DFT results

crystal & symmetry & case & functional & remark & result & measured \\
\hline
4H-silicon carbide & - & $\mathrm{N_{i}}$-$\mathrm{F_{C}}$ & r2SCAN meta-GGA & F_C–N_i can rearrange into a lower defect; N_i can rearrange into a lower defect & E$_b$ for ($\mathrm{F_{C}}$–$\mathrm{N_{i}}$)$^{•}$ formed from $\mathrm{F_{C}}^{•}$ + $\mathrm{N_{i}}^{×}$ (> 0 is attractive) 4.16 eV & - \\
barium aluminate (BaAl$_2$O$_4$) & C2, #5 & - & HSE06 hybrid DFT & - & formation energy from the elements -3.22 eV per atom & BaAl2O4 (P63): formation enthalpy = -557.88 kcal/mol (298 K) \\
Sb$_2$TeS$_2$ & R-3m, #166 & - & r2SCAN with spin–orbit coupling & The undoped crystal's own electrons and holes change the coefficient by 10 μV/K or more up to 10¹⁸ per cm³ at 600 K and up to 10¹⁹ at 900 K, and the second set's often at heavier doping and lower temperature too. Those values, of which some even have their sign reversed, hang on the gap, and on giving electrons and holes the same relaxation time. r2SCAN usually makes a gap too narrow. HSE06 gives these bands a gap of 1.08 eV & intrinsic conductivity normalised by the relaxation time τ at 600 K 0.0067 ×10¹⁸ per Ω m s; intrinsic conductivity normalised by the relaxation time τ at 900 K 0.17 ×10¹⁸ per Ω m s & - \\
ν-dysprosium borate & P-1, #2 & - & HSE06 hybrid DFT & 4f levels left out & calculated energy gap 7.27 eV & - \\
olivine-type CaYbInS$_4$ & - & - & r2SCAN+rVV10 shifted to the HSE06 gap & - & a-axis refractive index at 589 nm 2.83; n (E ∥ b, λ = 589 nm) 3.11; refractive index at 589 nm for light polarized along c 2.61 & - \\
KInSe2 & C2/c & on the r2SCAN+rVV10 structure & r2SCAN0 & - & calculated energy gap 3.48 eV & KInSe2 (C2/c): band gap = 2.71 eV (film, UV/visible spectroscopy) \\
NbWRuC & P-6m2 & - & SevenNet-l3i5 (machine-learned potential) & - & elastic stiffness constant C$_{11}$ 312.3 GPa; elastic stiffness constant C$_{12}$ 225.9 GPa; elastic stiffness constant C$_{13}$ 267.9 GPa; elastic stiffness constant C$_{33}$ 397.9 GPa; elastic stiffness constant C$_{44}$ -67.54 GPa & - \\
Rb3K2AgBi2 & R-3m & - & HSE06 hybrid DFT & - & calculated energy gap 0.66 eV & - \\
Y2HfTi3Ir4 & C222 & -1.6% uniaxial strain along [100] & PET-OMAD-S (machine-learned potential) & - & softest optical mode frequency at q = 0 (negative if unstable) 64.29 cm⁻¹ & - \\
In$_6$Br$_5$Cl & Immm, #71 & - & r2SCAN+rVV10 & - & conduction-band effective mass 0.18 m_0 & - \\
V3Cr2Rh & P4/mmm & - & r2SCAN meta-GGA & - & magnetic moment on the chromium atom -1.59 μB & - \\
ScPtZn$_2$ & Pmmn, #59 & - & r2SCAN meta-GGA & - & G 47.4 GPa; elastic modulus 126 GPa; Poisson coefficient 0.33; density 9.88 g/cm^3; bulk modulus (K) 120 GPa; A$_U$ 0.90 & - \\
Ca$_4$RhIn & C2/c, #15 & - & r2SCAN meta-GGA & elastically unstable & stiffness coefficient c$_{11}$ 65.2 GPa; stiffness coefficient c$_{12}$ 14.4 GPa; stiffness coefficient c$_{13}$ 21.6 GPa; stiffness coefficient c$_{22}$ 57.1 GPa; stiffness coefficient c$_{23}$ 20.1 GPa; stiffness coefficient c$_{33}$ 46.8 GPa & - \\
β-yttrium disilicate & C2/m, #12 & - & HSE06 hybrid DFT & - & ε$_∞$ 2.95; real part of the refractive index 1.72; birefringence Δn 0.057; sub-gap reflectivity R 0.070; electronic part of the polarisability (α$_{el}$) 13.5 Å³ per formula unit & Y2Si2O7 (phase not stated): refractive index = 1.731 (at 589 nm, least principal value) \\
RaPb$_2$As$_2$ & R-3m, #166 & - & HSE06 hybrid DFT & - & calculated E$_g$ (direct) 0.19 eV; calculated band gap in the presence of spin-orbit coupling 0.06 eV; calculated lowest direct bandgap including spin-orbit interaction 0.06 eV & - \\
HfNb2Ga2 & P4/mbm & - & r2SCAN meta-GGA & - & reflectance at 450 nm 45 %; reflectance at 550 nm 45 %; reflectance at 633 nm 47 %; reflectance at 650 nm 48 % & - \\
Ba4AgAuO4F2 & C2/m & - & HISS+SOC & doubtful & conduction-band effective mass 0.82 m_0 & - \\
MgCdTe$_2$ & P-3m1, #164 & 3 + 3 superlattice & HSE06 hybrid DFT & - & atomic volume 27.3 Å³ per atom & - \\
BaPdCuAl & R3m, #160 & - & r2SCAN meta-GGA & - & per-atom electron population of the occupied Al(3p) states 2.6; barycentre of the filled part of the Al 3p band referenced to the Fermi energy -2.54 eV & - \\
ScPO$_4$·2H$_2$O & P2$_1$/c, #14 & - & r2SCAN meta-GGA & - & energy above the ground-state hull 3 meV per atom; cohesive energy 4.92 eV per atom; density 2.35 g/cm^3 & density = 2.35 g/cm³ (sterrettite, natural mineral, relative density) \\
KRhSe$_2$ & R3m, #160 & - & r2SCAN meta-GGA & - & formation energy from the elements -0.87 eV per atom & - \\
CdHgZnS$_3$ & P1, #1 & $\mathrm{V_{S}}^{×}$ center (site 4 of 4), 24-atom cell, from the pure elements & r2SCAN+D3(BJ) & doubtful: it includes the strain energy of another functional's geometry & ΔE$_f$ 2.86 eV & - \\
GeSi$_3$ & I-42d, #122 & -1.5% uniaxial strain along [100] & HSE06 hybrid DFT & - & softest optical mode frequency at q = 0 (negative if unstable) 121.3 cm⁻¹ & - \\
Hf$_3$Si$_2$O$_{10}$ & R-3m, #166 & - & DFT (PBEsol) & - & formation energy from the elements -2.83 eV per atom & - \\
sodium tetraselenide (NaSe$_2$) & I-42d, #122 & - & r2SCAN+rVV10 & - & per-atom electron population of the occupied Se(4p) states 4.4; occupied Se 4p band center relative to the valence band maximum -2.37 eV & - \\
RbNiPu$_2$S$_4$ & Cmcm, #63 & - & r2SCAN meta-GGA & - & J$_s$ 0.54 T; spin polarisation at the Fermi level 100 % & - \\
Sr$_{6}$YMnB$_{6}$O$_{18}$ & P$\bar{1}$ & - & r2SCAN+U & - & energy above the ground-state hull 0.0 meV per atom; density 4.30 g/cm^3 & - \\
MgZn$_3$S$_4$ & P-43m, #215 & - & r2SCAN meta-GGA & - & energy above the ground-state hull 19 meV per atom; cohesive energy 3.38 eV per atom; density 3.56 g/cm^3 & - \\
FeSb$_2$F$_8$ & P-1, #2 & - & r2SCAN+U+rVV10 & - & electric field gradient (EFG) V$_{zz}$ at iron nuclei 17.1 ×10²¹ V/m²; EFG asymmetry (Fe) 0.07; electric field gradient (EFG) V$_{zz}$ at antimony nuclei -31.4 ×10²¹ V/m²; EFG asymmetry (Sb) 0.11; modulus of the antimony nuclear quadrupole coupling e²Qq/h 412 MHz; highest NQR transition frequency for Sb 123 MHz & - \\
FrRb$_2$TaTe$_4$ & I-42m, #121 & - & r2SCAN with spin–orbit coupling & - & spin-orbit splitting energy Δ$_0$ of the valence band 0.41 eV; spin splitting ΔE$_{VB}$ 4 meV; VB spin-splitting coefficient α 0.12 eV Å; conduction-band spin splitting 2 meV; spin-splitting coefficient α$_{CB}$ 0.10 eV Å & - \\
rhombohedral lanthanum aluminate & R-3c, #167 & - & B3LYP & - & calculated minimum direct band gap 5.902 eV & band gap = 5.6 eV (perovskite) \\
PdGaO$_2$ & R-3m, #166 & - & MACE-MPA-0 (machine-learned potential) & - & atomic volume 12.0 Å³ per atom & - \\